According to HSE06 + SOC, the junction between Mg₀.₃₁₂₅Zn₀.₆₈₇₅O and Mg₀.₃₇₅Zn₀.₆₂₅O (substrate: GaN(0001)) (remark: this method failed a lab check: barrier for holes) has a valence band offset (first layer relative to the second layer) of 0.0991 eV.
At the DFT (r2SCAN) level, WMoCr (P3m1) shows a Mo–Cr nearest-neighbor distance of 2.60 angstrom, a W–Cr nearest-neighbor distance of 2.60 angstrom and a W–Mo nearest-neighbor distance of 2.66 angstrom.
According to hybrid DFT (HSE06), a missing S atom in Zn₄P₆N₁₂S (I4̄3m) (remark: further charges may be stable) has a (0/2+) thermodynamic transition level above the valence band edge of 2.71 eV, a (0/2+) thermodynamic transition level below the conduction band edge of 3.11 eV, a (2−/0) thermodynamic transition level above the valence band edge of 4.33 eV and a (2−/0) thermodynamic transition level below the conduction band edge of 1.49 eV.
At the DFT (r2SCAN) level, ordered Ga₀.₂Al₀.₈Sb₀.₂As₀.₈ (Imm2) (P = 6 GPa) shows a volume of 22.3 Å3/atom.
At the DFT (r2SCAN) level, SrGeB₂O₆ (R3̄) shows a B–O nearest-neighbor distance of 1.38 angstrom, a Ge–O nearest-neighbor distance of 1.89 angstrom and a Sr–O nearest-neighbor distance of 2.53 angstrom.
According to r²SCAN+D3, CoHoO₃ (Pnma) has a volume of 10.0 Å3/atom. As measured, CoHoO3 (Pnma) has a volume of 10.27 Å³/atom (diffraction).
At the rVV10 level, PtTiS₂Se₂ (P3̄m1) (P = 1.5 GPa) shows a wavenumber of the lowest-lying optical phonon at the Brillouin zone centre (negative if imaginary) of 39.32 1/cm.
According to DFT (r2SCAN), CaAsP (Pm) (at 600 K) has a wavenumber below which modes carry 50% of the heat in a polycrystal with 100 nm grains of 74 1/cm and a wavenumber below which modes carry 90% of the heat in a polycrystal with 100 nm grains of 163 1/cm.